Calculated properties

Formula; Space group; System; Method; Remark; Result; experiment
TiNi4Pt; No. 216; 10 GPa; MGGAC; -; "reflectance at 589 nm 65.19 %; refractive index at 589 nm 3.313; extinction coefficient at 589 nm 4.412; refractive index at 193 nm 0.906; extinction coefficient at 193 nm 2.050"; -
TiSi2(010) [Cmcm]/FeS2(100) interface; -; -; r2SCAN+rVV10 with HSE06 band edges; this method failed a lab check: a barrier's change between two metals on one substrate; "electron barrier 0.43 eV; hole barrier 1.81 eV"; -
M-type hexaferrite SrFe12O19; -; -; r2SCAN+U; -; bulk modulus 183 GPa; -
AgCu2PS4; No. 121; -; r²SCAN; -; "rms displacement along one axis at 298 K (Ag) 0.158 Å; rms displacement along one axis at 298 K (Cu) 0.133 Å; rms displacement along one axis at 298 K (P) 0.084 Å; rms displacement along one axis at 298 K (S) 0.103 Å"; -
Y2Pt3Al4Ge; P-4m2; -; r²SCAN; -; "mean Bader charge (Y) 1.78 e; mean Bader charge (Pt) -3.20 e; mean Bader charge (Al) 1.82 e; mean Bader charge (Ge) -1.24 e"; -
Sr3BiRhO6; No. 167; -; r²SCAN; -; "rms displacement along one axis at 0 K (Sr) 0.039 Å; rms displacement along one axis at 0 K (Bi) 0.030 Å; rms displacement along one axis at 0 K (Rh) 0.030 Å; rms displacement along one axis at 0 K (O) 0.059 Å"; -
InIBr4; No. 15; -; r2SCAN+rVV10 shifted to the HSE06 gap; -; "refractive index at 589 nm (along b) 1.86; refractive index at 589 nm (at 11° from c) 1.87; refractive index at 589 nm (at 18° from a) 2.58"; -
Sc5Si3; I4/mcm; -; r²SCAN; -; "magnetisation 0.15 T; spin polarisation at Fermi level 31 %"; -
La2Se2S; No. 72; -; r2SCAN+rVV10; -; "field gradient Vzz (S) -2.88 ×10²¹ V/m²; field gradient's asymmetry (S) 0.41; quadrupole coupling size (S) 4.84 MHz; highest NQR line (S) 2.48 MHz"; -
Y2Rh3Ga5; No. 72; -; r²SCAN; -; "electrons per atom (filled shells, Y 4d) 2.0; band centre from the Fermi level (filled shells, Y 4d) -2.47 eV; electrons per atom (filled shells, Rh 4d) 8.3; band centre from the Fermi level (filled shells, Rh 4d) -2.60 eV; electrons per atom (filled shells, Ga 4s) 1.1; band centre from the Fermi level (filled shells, Ga 4s) -6.71 eV"; -
BaCr4S7; No. 14; -; HSE; -; calculated least direct gap 1.56 eV; -
Ni2GaSe3; No. 9; -; r²SCAN; -; density 5.63 g/cm³; -
NiCuSn; P42/mmc; -; r²SCAN; -; "field gradient Vzz (Ni) -1.71 ×10²¹ V/m²; field gradient's asymmetry (Ni) 0.00; quadrupole coupling size (Ni) 6.68 MHz; highest NQR line (Ni) 3.34 MHz; field gradient Vzz (Cu) 5.92 ×10²¹ V/m²; field gradient's asymmetry (Cu) 0.94"; -
pyrochlore Dy2V2O7; -; -; HSE; -; "electronic permittivity 5.53; refractive index 2.35; birefringence 0.000; reflectance below the gap 0.163; electronic polarisability 17.9 Å³ per formula unit"; -
Rh2CrAl; Fm-3m; -; r²SCAN; -; "plasma frequency 2.22 eV; rms Fermi velocity 1.64 ×10⁵ m/s; resistivity times mean free path 18.1 ×10⁻¹⁶ Ω m²"; -
RbMgGaF6; No. 74; -; r²SCAN; -; electron effective mass 0.56 m_e; -
CsCdInAs2; No. 12; -; r2SCAN+rVV10; -; "electron density of states mass 0.16 m_e; effective density of conduction states at 300 K 1.5e+18 per cm³; distance to the next conduction band 0.84 eV; hole mass 0.66 m_e; hole density of states mass 1.6 m_e; effective density of valence states at 300 K 5.3e+19 per cm³"; -
KTlBaCl6; No. 163; -; r2SCAN+rVV10; -; "field gradient Vzz (K) 0.78 ×10²¹ V/m²; field gradient's asymmetry (K) 0.00; quadrupole coupling size (K) 1.14 MHz; highest NQR line (K) 0.568 MHz; field gradient Vzz (Tl) 1.27 ×10²¹ V/m²; field gradient's asymmetry (Tl) 0.00"; -
cubic perovskite cesium magnesium fluoride; -; input structure in space group P4/mbm; GGA-PBEsol; -; volume 14.6 Å³/atom; -
wurtz-stannite Ag2CdSiS4; -; -; r2SCAN+D4; -; static dielectric constant 8.6; -
Pb5SnZnSe7; No. 160; -; OFR2; doubtful: it includes the strain energy of another functional's geometry; formation energy -0.55 eV/atom; -
ZrAl; No. 63; cell parameters taken from ZrSi; HSE; -; lowest optical phonon at the zone centre (negative if imaginary) 146.1 cm⁻¹; -
coloradoite (mercury telluride); -; 2 GPa; BLYP; -; volume 37.0 Å³/atom; HgTe (F-43m) at ambient pressure: volume = 34.01 Å³/atom (diffraction)
Ta2Co8NiGa; No. 156; -; MACE-MPA-0 (machine-learned potential); -; "elastic constant C44 50.79 GPa; Poisson's ratio (Hill average) 0.356; longitudinal speed of sound in a polycrystal 5.154 km/s; transverse speed of sound in a polycrystal 2.437 km/s; elastic Debye temperature 353.9 K"; -
Sr3CdO4; No. 65; -; r²SCAN; -; "energy above hull 30 meV/atom; cohesive energy 4.75 eV/atom; density 5.69 g/cm³"; -
Bi3ScO6; No. 148; -; HSE; -; calculated band gap 3.46 eV; -
AgCu2Ti; No. 119; -; GGA-PBEsol; -; "lowest optical phonon at the zone centre (negative if imaginary) 143.1 cm⁻¹; resistivity from phonons at 300 K (in the basal plane) 27.31 μΩ cm; resistivity from phonons at 300 K (along c) 61.42 μΩ cm; electron-phonon coupling constant λ 0.386; electrons' mean free path at 300 K 3.777 nm"; -
Ta6Ru5Rh; C2/m; -; r²SCAN; -; states at the Fermi level 0.49 per eV per atom; -
K2BrI; P4/mmm; -; PET-OMat-S (machine-learned potential); -; lowest optical phonon at the zone centre (negative if imaginary) 34.01 cm⁻¹; -
Na(110) on top of fluorite-type ThO2(111); -; -; r2SCAN+rVV10; this method failed a lab check: a work of adhesion's change between two substrates; "work of separation 0.47 J/m²; work of adhesion (at most twice the metal's surface energy) 0.47 J/m²; contact angle 38 degrees"; -
CaMg2Cu4; I4/mmm; -; r²SCAN; -; "unscreened plasma energy of free electrons 5.86 eV; least unscreened plasma energy over polarisations 5.57 eV; lowest plasmon 11.58 eV; plasmonic quality −ε1/ε2 at 633 nm 1.8; sunlight absorbed by an opaque piece 24 %; daylight through a 10 nm film 37 %"; -
Cr5B2P; I4/mcm; neutral Cr vacancy, site 16l at 0.17 0.67 0.14, Cr-rich; r²SCAN; -; "unrelaxed formation energy 1.73 eV; change of net moment -3 μB"; -